First-principles data

Q: What does hybrid DFT (HSE06) give for In3AlAs4 (Pmm2)?
A: The a-axis lattice constant is 4.239 Å, the b lattice parameter is 8.487 Å, the c is 5.992 Å, the density is 5.170 g/cm^3, the average nearest-neighbor distance is 2.552 Å and the average bond length from As to its 4 closest atoms is 2.598 Å.

Task: estimate the DFT-PBE result for rock-salt FNa.
Answer: a-axis lattice constant 4.705 Å
When it is measured, a = 4.62 Å (cubic).

Q: What does DFT (r2SCAN) give for Ge$_{2}$Si$_{4}$Ta$_{2}$W (C222)?
A: The a-axis lattice constant is 4.779 Å, the b lattice parameter is 8.376 Å, the c is 6.569 Å, the density is 10.15 g/cm^3 and the average nearest-neighbor distance is 2.556 Å.

Task: estimate the DFT (LDA) result for La$_{2}$S$_{5}$Zr (Pnma).
Answer: a-axis lattice constant 11.192 Å, b lattice parameter 8.145 Å and c 7.243 Å
Experimentally, La2S5Zr (Pnma) has a = 11.478, b = 8.201, c = 7.38 Å (100 K, diffraction, on the paper's own axes).

Q: What does hybrid DFT (HSE06) give for AgCdGaTe2Se (Cc) (+3% biaxial strain in the (100) plane)?
A: The a-axis lattice constant is 7.604 Å, the b lattice parameter is 13.49 Å, the c is 7.931 Å, the density is 5.494 g/cm^3, the average nearest-neighbor distance is 2.608 Å and the minimum first-shell distance around Cd is 2.733 Å.

Q: What does DFT (r2SCAN) give for Ge$_{5}$O$_{12}$Si (Cm)?
A: The a-axis lattice constant is 12.23 Å, the b lattice parameter is 9.414 Å, the c is 4.873 Å, the density is 3.758 g/cm^3, the average nearest-neighbor distance is 1.700 Å and the conventional unit-cell parameter β is 113.2 °.

Q: What does DFT (r2SCAN) give for ordered Ti$_{0.8}$Zr$_{0.2}$Fe (P4/mmm) (at 6 GPa)?
A: The a-axis lattice constant is 2.950 Å, the c is 14.81 Å, the density is 7.239 g/cm^3, the average nearest-neighbor distance is 2.540 Å and the ⟨d$_{NN}$⟩ (Ti site, 8-fold coordination) is 2.533 Å.

Q: What does DFT (r2SCAN) give for AsC$_{2}$SbSc$_{4}$ (P$\bar{6}$m2) (+1% biaxial strain in the (11-20) plane)?
A: The a-axis lattice constant is 3.446 Å, the c is 13.72 Å, the density is 4.760 g/cm^3, the average nearest-neighbor distance is 2.470 Å, the minimum first-shell distance around As is 2.781 Å and the maximum first-shell bond length around arsenic is 2.815 Å.

Task: estimate the DFT (r2SCAN) result for Zr6AlCrO2 (Amm2) (at 4 GPa).
Answer: a-axis lattice constant 8.762 Å, b lattice parameter 3.323 Å, c 11.29 Å, density 6.651 g/cm^3, average nearest-neighbor distance 2.375 Å and minimum first-shell distance around Zr 2.260 Å

Task: estimate the PBE+U result for K3MnSi2O7 (P-1).
Answer: a-axis lattice constant 5.564 Å, b lattice parameter 5.566 Å and c 13.66 Å

Task: estimate the r2SCAN+D3(BJ) result for the $\mathrm{Bi_{Ta}}$ defect in 3R-Se$_{2}$Ta (R3m) (6.25% Bi).
Answer: a-axis lattice constant 3.482 Å, c 19.35 Å, ⟨d$_{NN}$⟩ (dopant site, 6-fold coordination) 2.846 Å and ΔV/V (per-atom volumes) 2.263 %

Q: What does DFT (r2SCAN) give for BaGePdSi₂ (I4mm, no. 107)?
A: The a-axis lattice constant is 4.452 Å, the c is 10.41 Å, the density is 5.994 g/cm^3 and the average nearest-neighbor distance is 2.671 Å.